The first ionization potential of silver (Ag) is 731 kJ/mol.

The element No has a first ionization potential of 639 kJ/mol.

The first ionization potential of the tantalum (Ta) atom is 728 kJ/mol.

The element vanadium (V) has a first ionization potential of 651 kJ/mol.